DFT results

a-IGTO (Sn:Ga:In = 45:37:18) by r2SCAN with HSE06's shift (remark: a learned potential made the glass) => refractive index at 633 nm 2.031
rhombohedral CaLaTeSe in No. 160 by LDA => density of states within about 0.2 eV of the Fermi energy 0.422 states/eV per atom, ⟨vF⟩ 5.391 10⁵ m/s
TaTeSe3 in Ama2 by LDA => density of states within about 0.4 eV of the Fermi energy 0.322 states/eV per atom
hexagonal NdP3O9·3H2O in No. 174 by r²SCAN (remark: signs depend on the cell's orientation) => ionic Pockels tensor component r22^ion 0.62 pm/V, ionic Pockels tensor component r11^ion 0.35 pm/V
rhombohedral BaSnF6 in No. 148, Al_Sn defect by r2SCAN with HSE06 band edges (remark: further charges may be stable) => trap level Et − Ev (0/1−) 3.33 eV, trap depth Ec − Et (0/1−) 4.51 eV
Ag2GeS2Te in Cmc21 by GGA-PBEsol => formation energy from the elements -0.15 eV/atom
orthorhombic Ba3NiSn4 in No. 59 by r²SCAN => mean Bader basin volume V_Bader of Ba 30.9 Å3, mean Bader basin volume V_Bader of Ni 19.8 Å3, mean Bader basin volume V_Bader of Sn 37.9 Å3
HfCu4Zn in F-43m by HISS+SOC => softest optical mode frequency at q = 0 (negative if unstable) 100.7 cm⁻¹
monoclinic PdS2 in No. 14 by r2SCAN+rVV10 shifted to the HSE06 gap => calculated offset of the absorption onset above the band gap 0.52 eV, photon energy hν at the 10 per micron onset of direct absorption 2.39 eV, α at 589 nm (direct transitions only) 1.4 per μm, theoretical maximum power conversion efficiency of a 0.5 μm thick solar cell from direct absorption 15.3 %
cubic MgZr3O in No. 221 by r²SCAN (remark: metallic, and in good metals electrons carry most of the heat) => K/G 5.06, longitudinal sound velocity vL 5.22 km/s, vt 2.06 km/s, vm 2.34 km/s, Debye temperature (ΘD) 264 K, κ_min 0.75 W/m·K
triclinic Bi2O(SO4)2 in No. 2 by r²SCAN => Bader partial charge averaged over Bi sites 2.14 e, Bader partial charge averaged over S sites 4.07 e, Bader partial charge averaged over O sites -1.38 e
rhombohedral FeCo6 in No. 148 by r2SCAN, with independent particles => k (film, λ = 248 nm) 2.34, index of refraction of the film at 248 nm 0.99
orthorhombic RbNpWO6 in No. 74 by r²SCAN => magnetic moment 0.22 Bohr magnetons per atom
orthorhombic Sr2GeSe2S2 in No. 40 by r2SCAN and r2SCAN+rVV10 (remark: signs depend on the cell's orientation) => linear electrooptic coefficient r13 (electronic only) -2.28 pm/V, linear electrooptic coefficient r42 (electronic only) 2.47 pm/V, linear electrooptic coefficient r51 (electronic only) -2.28 pm/V, linear electrooptic coefficient r23 (electronic only) 2.74 pm/V, linear electrooptic coefficient r33 (electronic only) 0.83 pm/V
triclinic Gd2NBr3 in No. 2 by r2SCAN+rVV10 => elastic constant C11 60.0 GPa, elastic constant C12 15.2 GPa, elastic constant C13 32.3 GPa, elastic constant C22 58.3 GPa, elastic constant C23 30.0 GPa, elastic constant C33 67.5 GPa
rhombohedral Ca2Cu5Al12 in No. 166 by r²SCAN => interband contribution to ε2 at 3 eV 13, interband contribution to ε2 at 5 eV 5.1
monoclinic KCrP2O7 in No. 14 by HSE => calculated VBM–CBM gap 5.30 eV
Al2AmCl8 in P2/c by r2SCAN+rVV10 => Vzz(Al) -0.56 ×10²¹ V/m², ηQ(Al) 0.43, absolute value of the nuclear quadrupole coupling constant of aluminum 2.00 MHz, highest nuclear quadrupole resonance frequency of aluminum 0.579 MHz
wurtzite ZnO in No. 186, Sb_Zn defect, in the growth regime where the defect forms most readily by r2SCAN with HSE06 band edges (remark: further charges may be stable) => energy of formation for net charge +3 with the electron chemical potential at the VBM -2.98 eV, energy of formation for net charge +2 with the electron chemical potential at the VBM -1.94 eV, energy of formation for net charge +1 with the electron chemical potential at the VBM -0.62 eV
I4/mmm VNi3(112) on F-43m GaN(110) by r2SCAN+rVV10 with HSE06 band edges (remark: this method failed a lab check: a barrier's change between two metals on one substrate) => Schottky barrier height for electrons 0.720 eV, Schottky barrier height for holes 2.28 eV
monoclinic Na2PO3 in No. 12 by r2SCAN+rVV10 => calculated VBM–CBM gap 5.23 eV
tetragonal Ca2RhSn8 in No. 123 by r²SCAN => plasma frequency 3.34 eV, RMS Fermi velocity 6.47 ×10⁵ m/s, electrical resistivity times electron MFP 30.6 ×10⁻¹⁶ Ω m², lowest Drude plasma frequency 2.72 eV, largest principal value of ωp 3.62 eV, best-axis ρλ 26.6 ×10⁻¹⁶ Ω m²
rhombohedral In3Te4 in No. 166, +0.8% axial strain in the [1-100] direction by r2SCAN+D3(BJ) => volume 31.1 Å3/atom
tetragonal ErIr2Si2 in No. 139 by r²SCAN => Fermi-level density of states 0.35 per eV per atom
Ti3TaC2 in R-3m by r²SCAN => plasma frequency 3.75 eV, RMS Fermi velocity 3.08 ×10⁵ m/s, electrical resistivity times electron MFP 12.0 ×10⁻¹⁶ Ω m², lowest Drude plasma frequency 3.66 eV, largest principal value of ωp 3.94 eV, best-axis ρλ 10.3 ×10⁻¹⁶ Ω m²
B2 NiZn by r²SCAN => T_Curie 65 K, mean-field transition temperature TMF 74 K, Curie–Weiss θ 74 K, bandwidth of spin-wave excitations 300 meV
Cs2HfF6 in P-3m1 by r²SCAN => formation energy from the elements -3.72 eV/atom
PdTe2 in P-3m1, -2% uniaxial strain along [11-20] by SevenNet-l3i5 (machine-learned potential) => volume 25.2 Å3/atom; vs expt.: unstrained PdTe2 (P-3m1): volume 23.90 Å³/atom (113 K, diffraction)
trigonal Ca2H3Br in No. 164, temperature: 300 K by r²SCAN => frequency at 50% cumulative lattice thermal conductivity 79 cm⁻¹
monoclinic Li2Ti2O5 in No. 12 by r²SCAN => Bader partial charge averaged over Li sites 0.90 e, Bader partial charge averaged over Ti sites 2.27 e, Bader partial charge averaged over O sites -1.27 e
triclinic SrLaMnSnO6 in No. 1 by r2SCAN+U and HSE06 (remark: signs depend on the cell's orientation) => piezoelectric strain coefficient d21 0.3 pC/N, piezoelectric strain coefficient d22 -0.2 pC/N, piezoelectric strain coefficient d23 -0.7 pC/N, piezoelectric strain coefficient d24 0.1 pC/N, piezoelectric strain coefficient d25 -0.7 pC/N, piezoelectric strain coefficient d26 1.5 pC/N
hexagonal NbPd3 in No. 194 by GGA-PBEsol => volume 15.0 Å3/atom; vs expt.: NbPd3 (I4/mmm): volume 15.01 Å³/atom (diffraction)